First-principles data

Formula  Space group  Case  expt.  Method  Remark  Result
Mn-Rh-Ga compound MnRh3Ga4  P4/mmm  -  -  r²SCAN  -  electrons per atom (filled shells, Mn 3d) 5.8; band centre from the Fermi level (filled shells, Mn 3d) -2.49 eV; electrons per atom (filled shells, Rh 4d) 8.4; band centre from the Fermi level (filled shells, Rh 4d) -3.06 eV; electrons per atom (filled shells, Ga 4s) 1.0; band centre from the Fermi level (filled shells, Ga 4s) -7.89 eV
barium cerium magnesium sulfide (Ba3CeMgS6)  R-3c  -  -  r2SCAN+rVV10  -  electrons per atom (filled shells, Ba 5p) 6.0; band centre from the valence band top (filled shells, Ba 5p) -11.68 eV; electrons per atom (filled shells, Ce 5d) 2.2; electrons per atom (filled shells, Ce 4f) 1.0; band centre from the valence band top (filled shells, Ce 4f) -0.71 eV; electrons per atom (filled shells, S 3p) 5.1
Sr-Au-Zn compound Sr4AuZn3  P4/mmm  -  -  r2SCAN, harmonic  -  top of the phonon spectrum by r2SCAN 128 cm⁻¹; lowest phonon among the waves that double the cell (negative if imaginary) by r2SCAN 20 cm⁻¹; ratio of the lowest phonon gap's upper edge to its lower (1 if there is no gap) by r2SCAN 1; root-mean-square displacement of Zn along one axis at 0 K by r2SCAN 0.059 Å; mean frequency of Zn's vibrations by r2SCAN 81 cm⁻¹; mean force constant of Zn by r2SCAN 27 N/m
HoH2Br  R-3m  -  -  r2SCAN+rVV10  -  nearest neighbours (Ho–H) 2.15 Å; nearest neighbours (Ho–Br) 2.88 Å
B2F3Gd3O6  C2/c  -  -  r²SCAN  -  mean phonon frequency (Gd) 136 cm-1; mean phonon frequency (B) 892 cm-1; mean phonon frequency (O) 507 cm-1; mean phonon frequency (F) 254 cm-1
La4CoPt  C2/c  -  -  r²SCAN  -  mean interband ε2 from 800 to 2500 nm 36
Hg3SiSe2F6  P-3m1  -  -  r2SCAN+rVV10  -  electrons per atom (filled shells, F 2p) 5.7; band centre from the valence band top (filled shells, F 2p) -2.07 eV
lanthanum zinc gallium selenide (La3ZnGaSe7)  P63  Zr-on-La substitution, in the growth regime where the defect forms most readily  -  r2SCAN+rVV10 with HSE06 band edges  further charges may be stable  formation energy with Fermi level at valence band top (charge +1) 0.46 eV; formation energy with Fermi level at valence band top (charge 0) 1.96 eV; formation energy with Fermi level at valence band top (charge -1) 3.91 eV; formation energy with Fermi level at valence band top (charge -2) 5.85 eV; formation energy with Fermi level at valence band top (charge -3) 8.43 eV
Y-Cu compound Y8Cu  P-62m  -  -  r²SCAN  -  shear modulus 28.5 GPa; Young's modulus 70.3 GPa; Poisson ratio 0.23; density 4.69 g/cm³; hydrostatic bulk modulus 44.0 GPa; universal anisotropy index 0.05
Ni-Sn compound Ni3Sn2  Pnma  -  -  r²SCAN  metallic, and in good metals electrons carry most of the heat  bulk over shear modulus 2.16; longitudinal sound speed 5.07 km/s; transverse sound speed 2.71 km/s; mean sound speed 3.03 km/s; Debye temperature 367 K; minimum lattice thermal conductivity 0.97 W/(m K)
iridium ditelluride  C2/m  -  IrTe2 (C2): volume 23.77 Å³/atom (100 K, diffraction)  r²SCAN  -  volume 24.3 Å³/atom
Ti-Mo-Pd compound Ti3MoPd2  Cmmm  -  -  r²SCAN  -  interband ε2 (0.5 eV) 75; interband ε2 (0.75 eV) 43; interband ε2 (1 eV) 33; interband ε2 (1.25 eV) 31; interband ε2 (1.5 eV) 30; interband ε2 (2 eV) 27
Bi3O7Sb  Cmcm  -  -  DD-RSH-CAM with spin-orbit coupling  -  calculated excess of the least direct gap over the band gap by DD-RSH-CAM 0.04 eV
strontium aluminum germanide (Sr2AlGe)  Amm2  -  -  r²SCAN  -  resistivity times mean free path along worst axis 214 ×10⁻¹⁶ Ω m²
Nb2SiGeSe2  P-4m2  -  -  r²SCAN  -  density of states within about 0.4 eV of the Fermi level 0.421 states/eV per atom
nickel vanadium oxide (NiVO3)  P-1  -  -  r2SCAN+U  -  largest spin moment within a sphere 1.65 μB